First-principles data

1. LaRhPdGe2 [P4/nmm]: r²SCAN K0 129 GPa
2. SrRhSi [P4/nmm]: r2SCAN+rVV10 K0 42 GPa
3. Sm2Sn2O7 [Fd-3m]: r²SCAN K0 185 GPa [lab value: bulk modulus = 193.8 GPa (powder, ultrasonic resonance)]
4. CuNi2Te4 [Fd-3m]: r²SCAN K0 75 GPa
5. FeGaTeO6 [P-31c]: r2SCAN+U K0 188 GPa
6. TiSiTe6 [C2/m]: r2SCAN+rVV10 K0 26 GPa
7. IrGaGe [P4mm]: r²SCAN K0 147 GPa
8. SrZn(OH)4·H2O [P-1]: r²SCAN K0 39 GPa
9. Na2PtCuSn2 [P21/m]: r²SCAN K0 57 GPa
10. VW2MoCr [P21/m]: r²SCAN K0 242 GPa
11. Ni4PdCu [C2/m]: r²SCAN K0 195 GPa
12. orthorhombic-II HfO2: r²SCAN K0 251 GPa [lab value: bulk modulus = 340 GPa (PbCl2 type)]
13. Sb2O(SO4)(TeO3) [P-1]: r²SCAN K0 39 GPa
14. BeCo2Si [P4/mmm]: PBEsol K0 236 GPa
15. NaLiZnSe2 [P3m1]: PBEsol K0 36 GPa
16. Cu2GeS3 [P31m]: r²SCAN K0 75 GPa
17. Ge4TeSeS4 [P1]: HSE06 (remark: doubtful: it relaxed to a cell whose proportions differ from the given one's by over 8%) K0 8 GPa
18. Pb3ZnSe2Te2 [Amm2]: PET-OMAD-S (machine-learned potential) K0 38 GPa
19. CrMoO3 [R-3]: r2SCAN+U K0 214 GPa
20. CrCoGe [P63/mmc]: r²SCAN K0 165 GPa
21. RbLiZrF6 [P312]: HSE06 K0 24 GPa
22. Ir3Co2 [I4/mmm]: PET-OMat-S (machine-learned potential) K0 249 GPa
23. HfRuRh2In2 [P3m1]: r²SCAN K0 188 GPa
24. o-MAX TiMo2AlC2: MACE-MPA-0 (machine-learned potential) K0 222 GPa
25. Hf2Ir2Co2ZnIn [P-4m2]: PET-OMat-S (machine-learned potential) K0 175 GPa
26. Zn2VIO7 [Pc]: r²SCAN K0 79 GPa
27. ordered K0.5Li0.5Sn [P-1]: r2SCAN+rVV10 K0 16 GPa
28. InNb2O6 [C2/m]: r²SCAN K0 84 GPa
29. AgIrS2 [P2_1/m]: r²SCAN K0 109 GPa
30. Mg5CuAu4 [P4/mmm]: r²SCAN K0 89 GPa
31. YSc5Al3 [P6_3/mcm]: r²SCAN K0 69 GPa
32. Ta5GeB2 [I4/mcm]: r²SCAN K0 249 GPa